Calculations on Cl3 I1 K4 [No. 221] with GGA-PBEsol yield a mean electronic dielectric constant ε_∞ of 2.510, a linear CTE α_avg (300 K) of 46.99 ppm/K, a mode-averaged Grüneisen parameter at T = 300 K of 1.888, a C_p at 300 K of 211.28 J/(mol K), a standard entropy at 298.15 K of 376.16 J/(mol K) and a n_avg (long-wavelength limit, mean over directions) of 1.584.
Calculations on Ba2 Cl1 N1 [No. 166] with GGA-PBEsol yield a standard entropy at 298.15 K of 160.68 J/(mol K).
Calculations on K4I3Br [Pm-3m] with GGA-PBEsol yield a linear CTE α_avg (300 K) of 44.87 ppm/K, a mode-averaged Grüneisen parameter at T = 300 K of 1.739, a C_p at 300 K of 210.80 J/(mol K) and a standard entropy at 298.15 K of 424.08 J/(mol K).
Calculations on GdAg2In [Fm-3m] with r2SCAN, harmonic, at constant volume yield a constant-volume heat capacity at 298 K (r2SCAN, harmonic approximation) of 98.0 J/(mol K).
Calculations on TiNbC2 [P4/mmm] with GGA-PBEsol yield a linear CTE α_avg (300 K) of 5.472 ppm/K, a mode-averaged Grüneisen parameter at T = 300 K of 1.717, a C_p at 300 K of 72.20 J/(mol K) and a standard entropy at 298.15 K of 58.32 J/(mol K).
Calculations on half-Heusler HfCoSb [F-43m] with PET-OMAD, quasi-harmonic to first order, at constant pressure (on a structure that the potential relaxed and DFT didn't) yield a heat capacity at constant pressure at 300 K by a learned potential of 71.4 J/(mol K).
With r2SCAN, harmonic, we obtain for LiNi4Sn5 [P-6m2] an upper edge divided by lower edge of the lowest-frequency gap in the r2SCAN phonon spectrum (set to 1 without a gap) of 1.1, a zero-point energy (ZPE) calculated with r2SCAN of 31.1 meV atom⁻¹ and a harmonic vibrational entropy at 298 K from r2SCAN of 341 J/(mol K).
With GGA-PBEsol, we obtain for CuPt-ordered In2PAs a lowest q = 0 optical phonon frequency ν_opt (minus sign if imaginary) of 46.81 cm-1, a linear CTE α_avg (300 K) of 5.170 ppm/K, a mode-averaged Grüneisen parameter at T = 300 K of 0.654, a C_p at 300 K of 93.20 J/(mol K) and a standard entropy at 298.15 K of 141.80 J/(mol K).
Calculations on TaMo3 [P4/mmm] with PET-OMAD-S (machine-learned potential) yield a lowest q = 0 optical phonon frequency ν_opt (minus sign if imaginary) of 123.9 cm-1, a linear CTE α_avg (300 K) of 5.419 ppm/K, a CTE perpendicular to c at 300 K of 5.327 ppm/K, a c-axis coefficient of thermal expansion (CTE) at 300 K of 5.602 ppm/K, a mode-averaged Grüneisen parameter at T = 300 K of 1.584 and a C_p at 300 K of 94.16 J/(mol K).
Calculations on Ta3Au [Fm-3m] with PET-OMAD-S (machine-learned potential) yield a linear CTE α_avg (300 K) of 8.628 ppm/K, a mode-averaged Grüneisen parameter at T = 300 K of 2.225, a C_p at 300 K of 98.60 J/(mol K) and a standard entropy at 298.15 K of 167.20 J/(mol K).
Calculations on Ag2 Au1 In1 [No. 164] with PET-OMAD-S (machine-learned potential) yield a standard entropy at 298.15 K of 180.36 J/(mol K).
Calculations on Ca1 Mg1 O2 [No. 166] with PET-OMAD-S (machine-learned potential) yield a lowest q = 0 optical phonon frequency ν_opt (minus sign if imaginary) of 208.1 cm-1, a linear CTE α_avg (300 K) of 11.95 ppm/K, a CTE perpendicular to c at 300 K of 13.71 ppm/K, a c-axis coefficient of thermal expansion (CTE) at 300 K of 8.404 ppm/K, a mode-averaged Grüneisen parameter at T = 300 K of 1.572 and a C_p at 300 K of 82.12 J/(mol K).
With a learned potential, quasi-harmonic to first order, at constant pressure, on a structure that the potential relaxed and DFT didn't, we obtain for As7 Cu3 Ge4 [No. 5] a heat capacity at constant pressure at 300 K by a learned potential of 328 J/(mol K).
Calculations on D022 titanium trialuminide (TiAl3) (3 GPa) with GGA-PBEsol yield a standard entropy at 298.15 K of 86.12 J/(mol K). As measured, TiAl3 (I4/mmm) at ambient pressure has a standard entropy of 92.4 J/(mol K) (powder, 298.15 K, adiabatic calorimetry).
With LDA, we obtain for rock-salt cesium hydride (CsH) [No. 225] (remark: doubtful) a linear CTE α_avg (300 K) of 23.98 ppm/K, a mode-averaged Grüneisen parameter at T = 300 K of 0.748, a C_p at 300 K of 39.34 J/(mol K) and a standard entropy at 298.15 K of 70.66 J/(mol K). As measured, CsH (Fm-3m) has a heat capacity of 40.6 J/(mol K) (298 K).
Calculations on Gd8O5N4H2 [R3m] with a learned potential, harmonic, on a structure that the potential relaxed and DFT didn't yield a MLIP ratio of the top to the bottom of the first phonon gap (1 if gapless) of 1.04, a MLIP zero-point energy E_ZPE of 67.0 meV atom⁻¹ and a vibrational contribution to the entropy at T = 298 K (ML potential) of 431 J/(mol K).